First-principles data

| Formula | Symmetry | System | Functional | Result | lab value |
|---|---|---|---|---|---|
| wurtzite aluminium nitride | - | -3.6% biaxial strain parallel to (10-10), zero out-of-plane strain | PBEsol+D3(BJ) | E_strain 44.04 meV/atom; average of the two in-plane principal stresses (tension taken as positive) -19.82 GPa | - |
| intermetallic TiTaNi | Fmmm | - | DFT (r2SCAN) | zz component of the Ti electric-field-gradient tensor in its principal axis system 2.07 ×10²¹ V/m²; electric field gradient asymmetry η at the titanium nucleus 0.58; magnitude of C_Q(Ti) 12.4 MHz; highest Ti NQR frequency 2.56 MHz; zz component of the Ta electric-field-gradient tensor in its principal axis system 16.8 ×10²¹ V/m²; electric field gradient asymmetry η at the tantalum nucleus 0.77 | - |
| wurtzite gallium monophosphide | - | at 1.5 GPa | evGW0@PBEsol | computed E_gap 2.2 eV | GaP (P63mc): band gap = 2.19 eV (nanostructure, film, 10 K, photoluminescence excitation) |
| intermetallic BaGa4 | I4/mmm | - | DFT (r2SCAN) | distance between nearest gallium atoms 2.61 angstrom; nearest-neighbour Ba–Ga distance 3.49 angstrom | - |